First-principles data

We ran r2SCAN+U on Np2O(PO4)2 [Cmce, orthorhombic] and found that its total magnetic moment per atom is 0.0 Bohr magnetons per atom.

When InSbSe [Cm, monoclinic] is calculated with r2SCAN+rVV10, the calculated band-gap energy is 0.8 eV.

When TbNiC2 [Amm2] is calculated with r2SCAN, the ratio of absorption cross-section to particle volume for a small sphere suspended in water at wavelengths of 400 to 700 nm is 15 μm²/μm³ and the ratio of absorption cross-section to particle volume for a small sphere suspended in water at wavelengths of 700 to 1350 nm is 7.2 μm²/μm³.

We ran r2SCAN on Ca3Ag4Zn4 [C2/m, monoclinic] and found that its average net Bader charge per Ca atom is 1.41 e, its average net Bader charge per Ag atom is -0.88 e and its average net Bader charge per Zn atom is -0.18 e.

We ran r2SCAN on Nb5Rh4Cu [P4/mmm] and found that its atomic volume is 15 Å³/atom.

When RbTmS2 [R-3m, rhombohedral] (300 K) is calculated with r2SCAN+rVV10, the κ_L along a in a single 100 nm grain is 4.3 W/(m K), the intragrain lattice thermal conductivity along b for a grain size of 100 nm is 4.3 W/(m K) and the c-axis lattice thermal conductivity of a single 100 nm grain is 2.1 W/(m K).

We ran r2SCAN+rVV10 on Sr8SnBi5 [I-4, tetragonal] and found that its unsigned on-site spin magnetic moment (Sn, w/ SOC) is 0.49 μB.

We ran r2SCAN on VMoAu [C2/m, monoclinic] (remark: metallic, and in good metals electrons carry most of the heat) and found that its ratio of bulk to shear moduli (K/G) is 3.12, its compressional wave velocity is 4.52 km/s, its shear wave velocity is 2.14 km/s, its average speed of sound is 2.41 km/s, its characteristic Debye temperature Θ is 286 K and its amorphous limit of the lattice thermal conductivity is 0.78 W/(m K).

We ran PBEsol on Ga2AlB3N2P4 [Cm, monoclinic] and found that its atomic volume is 13 Å³/atom.

When Ti2Ag [I4/mmm, tetragonal] (uniaxially strained by -2% along [100]) is calculated with MACE-MPA-0 (machine-learned potential) (remark: without LO-TO splitting), the maximum zone-center phonon frequency (no LO-TO splitting) is 283 cm-1.

We ran r2SCAN+rVV10 on C13H14N4OS [P21] and found that its main component V_zz of the EFG tensor at O is -14.8 ×10²¹ V/m², its O quadrupolar asymmetry parameter η_Q is 0.33, its modulus of the oxygen nuclear quadrupole coupling e²Qq/h is 9.13 MHz, its highest NQR transition frequency for O is 2.68 MHz, its main component V_zz of the EFG tensor at S is 15.8 ×10²¹ V/m² and its S quadrupolar asymmetry parameter η_Q is 0.43.

When MnRu2Sb [Fm-3m, cubic] is calculated with PBEsol+SOC, the DOS within ~0.2 eV of E_F is 0.659 states/eV per atom, the largest local magnetic moment (spin contribution) is 3.459 μB and the largest absolute orbital contribution to an atom's magnetic moment is 0.035 μB. Experiment gives MnRu2Sb (Fm-3m) an ordered moment of 4.4 μB (for Mn, neutron diffraction).

We ran r2SCAN on the (21-30) surface of HfNbMn4 [P6_3mc, hexagonal] and found that its γ_surf is 2.3 J/m².

When Y2CoRuGa [Imm2] is calculated with r2SCAN, the Y 4d orbital occupancy per atom is 2.0, the band center ε_4d − E_F of occupied Y states is -2.16 eV, the Co 3d orbital occupancy per atom is 7.8, the band center ε_3d − E_F of occupied Co states is -2.13 eV, the Ru 4d orbital occupancy per atom is 7.5 and the band center ε_4d − E_F of occupied Ru states is -2.15 eV.

When the (1 0 3) surface of MoSi2-type Zr2Pd (top layer Zr2Pd, then Zr2Pd) is calculated with r2SCAN, the half the trace of the surface stress tensor (tensile positive) is 2.1 N/m.

When K6H4S [Cmcm, orthorhombic] is calculated with r2SCAN+rVV10, the mean Bader atomic volume of potassium is 24.1 Å3, the mean Bader atomic volume of hydrogen is 21.2 Å3 and the mean Bader atomic volume of sulfur is 43.9 Å3.

When BaFePu2N4 [Cmcm, orthorhombic] is calculated with r2SCAN, the saturation magnetic polarisation J_s is 0.37 T and the spin polarization at the Fermi level is 100 %.

When the R-3 La4Ti3O12 (0001)/R3m MoS2 (0001) interface is calculated with r2SCAN+rVV10 with HSE06 band edges, the valence band lineup (La4Ti3O12 measured from MoS2) is -0.687 eV and the conduction band lineup (La4Ti3O12 measured from MoS2) is 2.40 eV.

We ran r2SCAN+U+rVV10 on BaHgMnCl4 [P2_1/m, monoclinic] and found that its formation enthalpy is -1.8 eV atom⁻¹.

When A15 Nb3Ir (+1% [111] uniaxial strain, lateral dimensions fixed) is calculated with r2SCAN, the average nearest-neighbor distance is 2.656 Å, the shortest center-to-vertex distance in the Ir coordination polyhedron is 2.878 Å and the longest Ir bond length in the first coordination shell is 2.896 Å.

We ran r2SCAN+rVV10 on Pnma CaTiO3 (001) deposited on P2_1/c La2Si2O7 (011) and found that its W_sep is 0.940 J/m², its smallest cross-interface atomic separation is 2.30 Å and its interface dipole is 0.226 eV.

We ran r2SCAN + SOC on HgCdTe2 [P3m1, trigonal] (remark: The undoped crystal's own electrons and holes change the coefficient by 10 μV/K or more up to 10¹⁹ per cm³ at 300 K, up to 10¹⁹ at 600 K and up to 10²⁰ at 900 K, and the second set's often at heavier doping and lower temperature too. Those values, of which some even have their sign reversed, hang on the gap, and on giving electrons and holes the same relaxation time. r2SCAN usually makes a gap too narrow. HSE06 gives these bands a gap of 0.34 eV) and found that its undoped a-axis Seebeck coefficient at 300 K is -94 μV K⁻¹, its undoped a-axis Seebeck coefficient at 600 K is -85 μV K⁻¹, its undoped a-axis Seebeck coefficient at 900 K is -81 μV K⁻¹, its intrinsic S_cc(300 K) is -112 μV K⁻¹, its intrinsic S_cc(600 K) is -95 μV K⁻¹ and its intrinsic S_cc(900 K) is -83 μV K⁻¹.

We ran r2SCAN on the (01-18) surface of GeSi7 [R3m, rhombohedral] (remark: may be polar) and found that its γ_surf is 1.6 J/m².

We ran r2SCAN on Zr6ZnGa5 [Immm, orthorhombic] and found that its nearest-neighbour bond length d(Zr–Ga) is 2.91 Å and its nearest-neighbour bond length d(Zr–Zn) is 2.95 Å.